Calculated properties

In2Se3 (I41/amd, #141) by r2SCAN+rVV10 => shear modulus 16.3 GPa, Young's modulus 43.9 GPa
SiTiN2 (R-3m, #166), Mo dopant on a Ti site (MoTi), 1-in-7 replacement by optB88-vdW (remark: doubtful: it includes the strain energy of another functional's geometry) => ΔE_sub 2.40 eV
KF3 (R-3m, #166) by r2SCAN+rVV10 => net magnetic moment μ 0.00 Bohr magnetons per atom
NaAuSi (Imm2, #44) by r²SCAN => volume 18.9 Å3/atom
marcasite-type FeSe2 (Pnnm), -1.2% biaxial strain in the (100) plane by PBEsol => volume 15.7 Å3/atom; vs experiment: unstrained FeSe2 (Pnnm): volume = 16.48 Å³/atom (50 K, diffraction)
LiV2O5 (P21/m, #11) by r2SCAN+U => calculated band-gap energy 0.87 eV
Mg3ZnO4 (R-3m, #166) by r²SCAN => calculated band-gap energy 4.12 eV
Cs2AgSb (Cmcm, #63) by HSEsol => calculated smallest valence-to-conduction band separation at the same k-point 1.40 eV, crystal density 4.85 g/cm3
LiTiO2 (Fd-3m, #227) by r²SCAN => net magnetic moment μ 0.03 Bohr magnetons per atom
Mg2Pt (Pnma, #62) by r²SCAN => width of the photon-energy range with indefinite permittivity 0.00 eV, chroma √(a*² + b*²) 11, CIE L* 90, color coordinate a* -1, b* (yellowness/blueness) 11, smallest principal value of ħω_p 5.73 eV
Sc3Co2Sn (P-4m2, #115) by r²SCAN => net magnetic moment μ 0.00 Bohr magnetons per atom
MgZn2Se3 (I-4m2, #119) by r²SCAN => calculated Eg^dir 2.286 eV